crystal & space group & system & theory & remark & result & measured \\
\hline
Mg2CdO3 & P-3m1 & -0.8% biaxial strain in the (10-10) plane & PBEsol & - & minimum optical phonon frequency ω$_{min}$ at the Γ point (imaginary modes negative) 130.0 1/cm; lattice thermal conductivity (κ$_{xx}$ + κ$_{yy}$ + κ$_{zz}$)/3 at 300 K 10.06 W/m-K; lattice thermal conductivity perpendicular to the c axis at 300 K 11.26 W/m-K; average lattice thermal conductivity of the isotopically pure crystal at 300 K 10.37 W/m-K & - \\
Tl$_{2}$MoF$_{5}$ & #15 & - & the RPA on the spins' coupling (on r2SCAN+U's orbitals) & - & RPA ferromagnetic stabilization energy -8 meV per magnetic atom; J$_{RPA}$ for the M–X–M superexchange path -3.8 meV & - \\
K2ReBr6 & C2/m & - & r2SCAN+rVV10 shifted to the HSE06 gap & - & refractive index along the c axis at 589 nm 2.08; n$_{b}$(589 nm) 2.08; index of refraction for 589 nm light polarized perpendicular to the bc-plane 2.10 & - \\
Cr$_{2}$SnTeO$_{8}$ & #65 & T = 600 K & r2SCAN+U & - & a-axis lattice thermal conductivity 14 W/m-K; κ$_{L}$,b 11 W/m-K; lattice thermal conductivity along [001] 20 W/m-K & - \\
Ag2Te2Se & C2/m & +1.2% shear strain between [100] and [010] & HSE06 & without LO-TO splitting & maximum zone-center phonon frequency (no LO-TO splitting) 201 1/cm & - \\
Li$_{3}$SrCuN$_{2}$ & #109 & - & r2SCAN shifted to the HSE06 gap & - & computed absorption onset energy minus bandgap 0.19 eV; direct absorption edge (α = 10 μm⁻¹) 2.24 eV; direct absorption coefficient at 589 nm 5.9 per μm; ideal PCE at 0.5 μm absorber thickness (direct transitions only) 26.7 % & - \\
Sn$_{3}$Se$_{2}$S$_{2}$ & #12 & - & r2SCAN+rVV10 & - & computed VBM–CBM gap 0.60 eV & - \\
chalcopyrite AgAlTe$_{2}$(110) grown on orthorhombic Bi$_{2}$O$_{2}$S(021) & - & - & r2SCAN+rVV10 & - & interface separation energy 0.51 J/m²; smallest cross-interface atomic separation 1.71 angstrom; potential step due to the interface dipole 1.03 eV & - \\
C$_{6}$H$_{6}$O$_{8}$N$_{4}$F$_{4}$ & #14 & - & r2SCAN+rVV10 & - & volume per atom 9.8 A^3/atom & volume 10.50 Å³/atom (293 K, diffraction) \\
Co4Pt & I4/m & - & r2SCAN & - & modulus of elasticity in shear 85 GPa; E-modulus 223 GPa & - \\
In3BN2P2 & P3m1 & -2.4% biaxial strain in the (0001) plane & MS1 & - & volume per atom 16.6 A^3/atom & - \\
ZrSiO4 & - & Ni migration by the interstitial mechanism, zircon-type, charge +2, unpaired electrons: 2 & RPA+ on r2SCAN's orbitals & this method missed its lab check & migration energy barrier in the [0 0 1] direction 0.75 eV & - \\